Task: estimate the r2SCAN result for hexagonal V2Cu3Sb4 (P63/mmc).
Answer: volume 19 Å³ per atom

Task: estimate the PET-OMat-S (machine-learned potential) result for Sc3Ni2Zn (P4/mmm).
Answer: volume 17 Å³ per atom

Q: What does r2SCAN+D3(BJ) give for 1T-PtSe2 (P-3m1) (+0.5% uniaxial strain along [11-20])?
A: The volume is 21 Å³ per atom.
In the lab, unstrained PtSe2 (P-3m1) shows a volume of 20.18 Å³/atom (diffraction).

Q: What does r2SCAN give for FeMoSe4 (P2/c)?
A: The volume is 18 Å³ per atom.

Task: estimate the PBEsol result for orthorhombic GaB2P3 (Imm2).
Answer: volume 14 Å³ per atom

Q: What does r2SCAN give for monoclinic Na2BrF8 (C2/m)?
A: The volume is 14 Å³ per atom.

Task: estimate the r2SCAN+rVV10 result for orthorhombic CH6Br3CaN3 (Pnma).
Answer: volume 17 Å³ per atom

Task: estimate the HSE06 result for cubic MgZnIn (F-43m).
Answer: volume 22 Å³ per atom

Task: estimate the r2SCAN result for cubic Rb2LiGdH6 (Fm-3m).
Answer: volume 17 Å³ per atom

Task: estimate the r2SCAN result for monoclinic Ni3AgCoCuSn2 (Pm) (remark: doubtful).
Answer: volume 14 Å³ per atom

Task: estimate the HSE06 result for rhombohedral GdGa3O6 (R3).
Answer: volume 11 Å³ per atom

Task: estimate the r2SCAN result for tetragonal HfRhCu2 (I4/mmm).
Answer: volume 14 Å³ per atom

Q: What does r2SCAN give for ScGaAl2N4 (Pm) (-1.5% biaxial strain in the (100) plane)?
A: The volume is 11 Å³ per atom.

Q: What does r2SCAN give for monoclinic RbK3Cd2Pb2 (Pm)?
A: The volume is 40 Å³ per atom.

Q: What does PET-OMAD-S (machine-learned potential) give for orthorhombic In2AlSb3 (Cmc21)?
A: The volume is 33 Å³ per atom.

Task: estimate the HSE06 result for cubic Sc3NbO (Pm-3m).
Answer: volume 17 Å³ per atom